Compound, Space group, Case, Functional, Remark, Result, experimental value
Heusler Co2TiSi, -, -, AM05, -, magnetic moment 0.5 μB/atom, "saturation moment per atom = 0.49 μB (L2_1 Heusler, 5 K, SQUID magnetometry)"
KAuH3, #139, -, SCAN, -, computed smallest direct gap 1.986 eV, -
TaWO5, P-1, -, r2SCAN+U, -, volume 12 Å³/atom, -
ordered FeAl0.5Ga1.5O4, #166, -, r2SCAN meta-GGA, not the ground state, formation energy -2.0 eV/atom, -
Mg3WO6, #148, H_{i}, DD-RSH-CAM, -, transition level above valence band (+1/0) 4.75 eV; transition level below conduction band (+1/0) 1.58 eV; transition level above valence band (0/-1) 5.74 eV; transition level below conduction band (0/-1) 0.60 eV, -
BaAtCl, #62, -, r2SCAN+rVV10, -, "electrons per atom (filled shells, Ba 5p) 6.0; band centre from the valence band top (filled shells, Ba 5p) -12.05 eV; electrons per atom (filled shells, At 6p) 5.7; band centre from the valence band top (filled shells, At 6p) -1.03 eV; electrons per atom (filled shells, Cl 3p) 5.8; band centre from the valence band top (filled shells, Cl 3p) -2.57 eV", -
ZnTiTeO6, P-31c, holes, HSE06+SOC, -, highest power factor over relaxation time (300 K) 27 ×10¹⁰ W/(m K² s); highest power factor over relaxation time (600 K) 35 ×10¹⁰ W/(m K² s); highest power factor over relaxation time (900 K) 37 ×10¹⁰ W/(m K² s), -
Ta2Ni9Ge, #123, -, r2SCAN meta-GGA, -, magnetic moment 0.1 μB/atom, -
Mg6Ag5, #71, -, r2SCAN meta-GGA, -, reflectance (450 nm) 78 %; reflectance (550 nm) 72 %; reflectance (633 nm) 74 %; reflectance (650 nm) 76 %, -
MgTlSb, #62, -, r2SCAN+rVV10, -, bulk over shear modulus 1.92; longitudinal sound speed 3.04 km/s; transverse sound speed 1.68 km/s; mean sound speed 1.88 km/s; Debye temperature 183 K; minimum lattice thermal conductivity 0.38 W/(m K), -
ordered Cs0.5K0.5NbO3, #160, -, MACE-MPA-0 (machine-learned potential), -, volume 15 Å³/atom, -
Y5Cu4Ag, P4/mmm, -, r2SCAN meta-GGA, -, bulk modulus 74 GPa, -
Na2AgPaTe4, #10, -, HSE06 hybrid DFT, -, computed least direct gap 1.00 eV; computed band gap with spin-orbit coupling 0.79 eV; computed least direct gap with spin-orbit coupling 0.82 eV, -
ordered Mg0.5Hg0.5Se0.25Te0.75, #156, -, MACE-MPA-0 (machine-learned potential), -, volume 34 Å³/atom, -
ordered BaTa0.5Nb0.5O3, #225, -, HSE06 hybrid DFT, -, computed band gap 0.0 eV, -
ZrTi2Pd4Sb4, #6, -, r2SCAN meta-GGA, -, bulk modulus 112 GPa, -
Nd4MgIr, #216, -, r2SCAN meta-GGA, -, electrons outside the atoms per formula unit 0.04, -
CdMnInCl5, #15, -, r2SCAN+U+rVV10, -, formation energy -1.3 eV/atom, -
AgHg2AlTe4, #121, Mg_{Al}, r2SCAN+rVV10 with HSE06 band edges, -, transition level above valence band (0/-1) 0.02 eV; transition level below conduction band (0/-1) 0.95 eV, -
CsK2PdF6, P21/c, -, r2SCAN meta-GGA, -, mean spins with what they induce (Pd) 1 μB, -
YbPd5Al2, #139, -, r2SCAN meta-GGA, -, nearest neighbours (Pd–Al) 2.55 Å; nearest neighbours (Yb–Pd) 2.90 Å, -
AlGeTe, R-3m, -, r2SCAN meta-GGA, -, bulk modulus 23 GPa, -
rutile hafnium oxide, #136, -, r2SCAN meta-GGA, -, "share of the positive part of the expansion at 300 K that modes with a negative Grüneisen parameter cancel, by r2SCAN 27 %; mean linear thermal expansion at 300 K in the full quasi-harmonic approximation by r2SCAN 2.8 10⁻⁶/K", "HfO2 (monoclinic, P21/c): linear thermal expansion coefficient = 5.8 10⁻⁶/K (polycrystal, 298 to 1573 K)"
C30H22Cl2N2O4Pt, #2, -, r2SCAN+rVV10, -, nearest neighbours (N–H) 1.02 Å; nearest neighbours (H–C) 1.08 Å; nearest neighbours (C–O) 1.24 Å; nearest neighbours (C–C) 1.37 Å; nearest neighbours (N–Pt) 2.07 Å; nearest neighbours (Pt–Cl) 2.30 Å, -
TbBiO3, #161, temperature: 300, HSE06 hybrid DFT, -, lattice thermal conductivity in its best direction at 300 K by the Boltzmann equation in HSE06 4.39 W/(m K); mean lattice thermal conductivity with one isotope of each element at 300 K by the Boltzmann equation in HSE06 4.20 W/(m K); share of the heat-carrying phonons' scattering that is by four-phonon collisions at 300 K by the Boltzmann equation in HSE06 8.6 %; free path beyond which half of the heat is carried at 300 K by the Boltzmann equation in HSE06 51.8 nm; lattice thermal conductivity along a at 300 K by the Boltzmann equation in HSE06 4.39 W/(m K); lattice thermal conductivity along b at 300 K by the Boltzmann equation in HSE06 4.39 W/(m K), -
BaY2S4, #62, hole carriers, HSE06+SOC, -, Seebeck coefficient at 300 K (doping 1e+18 per cm³) 505 μV/K; Seebeck coefficient at 300 K (doping 1e+19 per cm³) 309 μV/K; Seebeck coefficient at 300 K (doping 1e+20 per cm³) 132 μV/K; Seebeck coefficient at 300 K (doping 1e+21 per cm³) 41 μV/K, -
Na2MgPt2O6, #12, -, HSE06 hybrid DFT, -, computed band gap 3.7 eV, -
Ca2SiO4 (dicalcium silicate), #11, -, HSE06 hybrid DFT, -, computed band gap 6.4 eV, -
Ba3Sr4O7, #71, -, HSE06 hybrid DFT, -, computed smallest direct gap 3.869 eV, -
β-potassium hexafluoroaluminate, -, -, rVV10, -, lattice constant a 13.305 Å; lattice constant c 8.618 Å, -
trirutile Cr2TeO6, -, -, r2SCAN+U, -, mean Bader charge (Cr) 1.94 e; mean Bader charge (Te) 3.46 e; mean Bader charge (O) -1.22 e, -
Y4Nb2Zn3C3, #15, -, r2SCAN meta-GGA, -, mean Bader charge (Y) 1.66 e; mean Bader charge (Nb) 1.28 e; mean Bader charge (Zn) -1.04 e; mean Bader charge (C) -2.03 e, -